cubic triiron aluminide (Pm-3n) | DFT (r2SCAN) | E_form: -0.11 eV/atom; vs experimental value: Fe3Al (Fm-3m): formation enthalpy -78 kJ/mol, or -0.202 eV/atom (assessed experimental data)
cubic yttrium monoarsenide (F-43m) | r2SCAN+rVV10 | E_form: -1.23 eV/atom; vs experimental value: YAs (Fm-3m): formation enthalpy -324 kJ/mol (298 K, thermochemical tables)
monoclinic Br4Cl2In2Np (C2/m) | r2SCAN+rVV10 | E_form: -1.40 eV/atom
hexagonal monostrontium ruthenate (P6_3mc) | DFT (r2SCAN) | E_form: -1.96 eV/atom
hexagonal Ga3Ge2Nd3O10S3 (P-62c) | rev-vdW-DF2 | E_form: -2.24 eV/atom
ZnGaON (P3m1) | HSEsol | E_form: -1.14 eV/atom
tetragonal Ag2CuS4Sb (I-4) | hybrid DFT (HSE06) | E_form: -0.24 eV/atom
triclinic AlInNbSe5 (P-1) | r2SCAN+rVV10 | E_form: -0.89 eV/atom